DFT results

formula & symmetry & case & theory & c-axis lattice thermal conductivity at room temperature from the Boltzmann transport equation with r2SCAN [W/(m K)] & experiment \\
\hline
Ba$_{3}$BiN & R$\bar{3}$m & temperature: 300 & r²SCAN+rVV10 & 0.85 & - \\
Te$_{2}$Se & C2 & temperature: 300 & r²SCAN+rVV10 & 2.86 & - \\
wurtzite-stannite Cu$_{2}$HgGeS$_{4}$ & - & temperature: 300 & r²SCAN & 1.48 & - \\
CsGe & P$\bar{4}$3n & temperature: 300 & r²SCAN & 0.32 & - \\
ordered Mg$_{0.2}$Zn$_{0.8}$S & I$\bar{4}$ & temperature: 300, grain: 20 & r²SCAN & 19.72 & - \\
BaZnOTe & P3m1 & temperature: 300 & r²SCAN & 2.42 & - \\
Pt$_{2}$TiO$_{6}$ & P4$_{2}$/mnm & temperature: 300 & r²SCAN & 32.79 & - \\
ZnAl$_{2}$GeN$_{4}$ & Pmn2$_{1}$ & temperature: 300 & r²SCAN & 76.79 & - \\
Ba2AlTaO6 & Fm-3m & temperature: 300, grain: 20 & r²SCAN & 8.94 & - \\
SnAs & C2/m & temperature: 300 & r²SCAN+rVV10 & 4.85 & - \\
ZnBeTe$_{2}$ & I$\bar{4}$2d & temperature: 300 & r²SCAN+rVV10 & 15.89 & - \\
BeZnSi$_{2}$P$_{4}$ & I$\bar{4}$2m & temperature: 300 & r²SCAN & 41.18 & - \\
Cs2CdTe2 & Ibam & temperature: 300 & r²SCAN+rVV10 & 0.96 & - \\
CuAlTe$_{2}$ & P$\bar{4}$m2 & temperature: 300 & r²SCAN & 10.65 & CuAlTe2 (I-42d): thermal conductivity = 5.6 W/(m K) (300 K, less the electrons' part) \\